## Mg$_{2}$Si$_{2}$AsP$_{3}$ [C2, no. 5]
r2SCAN results
bulk modulus: 76 GPa

## BaGe [I4$_{1}$/amd, no. 141]
r2SCAN results
colour CIELAB (L*): 70
colour CIELAB (a*): 6
colour CIELAB (b*): -7
colour CIELAB (C*): 9

## Sr$_{2}$Ac$_{3}$PaN$_{6}$ [C2/m, no. 12]
r2SCAN results
mean Bader basin volume (Sr): 18.0 Å³
mean Bader basin volume (Ac): 23.4 Å³
mean Bader basin volume (Pa): 17.6 Å³
mean Bader basin volume (N): 17.8 Å³

## FrCoF$_{4}$ [P$\bar{1}$, no. 2]
r²SCAN+U results
hole mass (along c): 18 m_e

## (110)-oriented MgHg$_{2}$S$_{3}$ surface [Imm2, no. 44], terminated by half a layer of Mg, with S beneath
r²SCAN+rVV10 results
filled surface states above valence top: 0.27 eV
tensile surface stress averaged over directions: -0.1 N/m

## VRuPt$_{2}$ [Pmmn, no. 59]
r2SCAN results
calculated band gap with spin-orbit coupling: 0.00 eV

## RuCu4Zn5 [Pmmm]
r2SCAN results
field gradient Vzz (Ru): -1.95 ×10²¹ V/m²
field gradient's asymmetry (Ru): 0.55
quadrupole coupling size (Ru): 21.7 MHz
highest NQR line (Ru): 6.18 MHz

## Nb$_{3}$V$_{8}$Sb [P3m1, no. 156]
r2SCAN results
resistivity times mean free path along worst axis: 37.2 ×10⁻¹⁶ Ω m²

## LiTlS [P3m1, no. 156], +2.25% shear strain between [0001] and [1-100]
r²SCAN+D4 results
energy relative to the unstrained cell: 0.151 meV/atom
shear stress: 0.095 GPa

## monoclinic HfO$_{2}$ [P2$_{1}$/c, no. 14], $\mathrm{O_{i}}$–$\mathrm{Sn_{Hf}}$
HSE06 results
net spin moment (charge +2): 0 μB
net spin moment (charge +1): 1 μB
net spin moment (charge 0): 0 μB
net spin moment (charge -2): 0 μB

## MgZnV$_{4}$O$_{10}$ [Amm2, no. 38]
r²SCAN+U results
shear modulus: 38.9 GPa
Young's modulus: 105 GPa
Poisson ratio: 0.35
density: 3.71 g/cm³
hydrostatic bulk modulus: 111 GPa
universal anisotropy index: 1.9

## C6H12Cl4Hg2N4 [Fddd]
r²SCAN+rVV10 results
volume: 11.1 Å³ per atom
expt.: volume 11.42 Å³/atom (123 K, diffraction)

## Ba$_{2}$WO$_{3}$F$_{4}$ [Cc, no. 9], Ba and W on each other's sites, charge: 0
r2SCAN results
remark: ends as another defect, in which an exchanged atom lies far from the site that it was given
energy to exchange two nearby atoms: 4.68 eV

## NiNb$_{2}$O$_{6}$ [Pbcn, no. 60], $\mathrm{v_{Ni}}^{×}$, Ni-rich
r²SCAN+U results
change of net moment: -4 μB

## NiAuAl [I4mm, no. 107]
r2SCAN results
colour CIELAB (L*): 78
colour CIELAB (a*): 7
colour CIELAB (b*): 15
colour CIELAB (C*): 17

## (010)-oriented SbAlTe$_{3}$ surface [P2$_{1}$/m, no. 11], 8.1 Å film
LDA results
surface electron affinity: 4.34 eV

## MnPt$_{7}$Si$_{2}$ [I4/mmm, no. 139]
SCAN results
density of states within about 0.2 eV of the Fermi level: 0.418 states/eV per atom
spin polarisation near the Fermi level: 0.26 %
largest spin moment on one atom: 4.088 μB

## ordered SnSe$_{0.25}$S$_{0.75}$ [Pm, no. 6], holes
r²SCAN + SOC results
remark: The undoped crystal's own electrons and holes change the coefficient by 10 μV/K or more up to 10¹⁸ per cm³ at 900 K, and the second set's often at heavier doping and lower temperature too. Those values hang on the gap, and on giving electrons and holes the same relaxation time. r2SCAN usually makes a gap too narrow. HSE06 gives these bands a gap of 0.99 eV
highest power factor over relaxation time (300 K): 6.2 ×10¹⁰ W/(m K² s)
highest power factor over relaxation time (900 K): 31 ×10¹⁰ W/(m K² s)

## GaAl$_{4}$SbAs$_{4}$ [Imm2, no. 44]
r2SCAN results
calculated smallest direct gap: 1.183 eV

## KUSbO$_{6}$ [Ima2, no. 46]
r2SCAN results
electrons per atom (filled shells, K 3p): 6.0
band centre from the valence band top (filled shells, K 3p): -11.80 eV
electrons per atom (filled shells, U 6d): 1.7
band centre from the valence band top (filled shells, U 6d): -3.23 eV
electrons per atom (filled shells, U 5f): 2.4
band centre from the valence band top (filled shells, U 5f): -2.00 eV

## Al(110) grown on cubic ZnS(110)
r²SCAN+rVV10 results
shortest distance across: 2.31 Å
interface dipole: -0.387 eV

## LiAgAl$_{2}$S$_{4}$ [I$\bar{4}$, no. 82]
MGGAC results
mean electron effective mass: 0.48 electron masses

## Ti$_{4}$NbN$_{4}$ [P3m1, no. 156]
r²SCAN with the coupling to phonons results
Sommerfeld coefficient γ in r2SCAN, with any correction for spin-orbit coupling: 14.92 mJ/(mol K²)

## B-Nb2O5 [C2/c], interstitial Ga
r²SCAN, against HSE06's band edges results
defect's deepest level, from the nearer band edge: 0.64 eV

## Na2CaUF8 [I-4m2]
r²SCAN+U results
net magnetic moment: 0.17 μB per atom

## amorphous Si-doped HfO$_{2}$ (17 cation % Si)
r2SCAN results
remark: a learned potential made the glass
static dielectric constant: 16.151

## C54 TiSi$_{2}$ [Fddd, no. 70], $\mathrm{In_{Si}}$, 1 in 24
PBEsol results
density of states within about 0.4 eV of the Fermi level: 0.398 states/eV per atom

## ZrV$_{2}$CN$_{2}$ [Imm2, no. 44]
PET-OMat-S (machine-learned potential) results
lowest optical phonon at the zone centre (negative if imaginary): 107.2 cm⁻¹

## LiMgPdSn-type VFeCoSi
LDA results
net magnetic moment: 0.46 μB per atom
expt.: VFeCoSi (alloy, Fm-3m): saturation moment per atom 0.525 μB (film, 10 K, saturation magnetisation)

## La2Ir3Al9 [Cmcm]
r2SCAN results
unscreened plasma energy of free electrons: 2.95 eV
least unscreened plasma energy over polarisations: 2.09 eV
lowest plasmon: 15.96 eV
sunlight absorbed by an opaque piece: 52 %
daylight through a 10 nm film: 18 %
width of hyperbolic range: 0.00 eV

## Mn$_{3}$FeRuW$_{3}$O$_{16}$ [C2, no. 5]
r²SCAN+U results
remark: the magnetic order is undecided
largest atomic moment: 4.11 μB
magnetisation: 0.74 T

## (11$\bar{2}$0)-oriented Ba$_{2}$PtCuZn$_{6}$ surface [R$\bar{3}$m, no. 166], 9.9 Å film
HSE06 results
remark: doubtful: it includes the strain energy of another functional's geometry
surface energy: 0.80 J/m²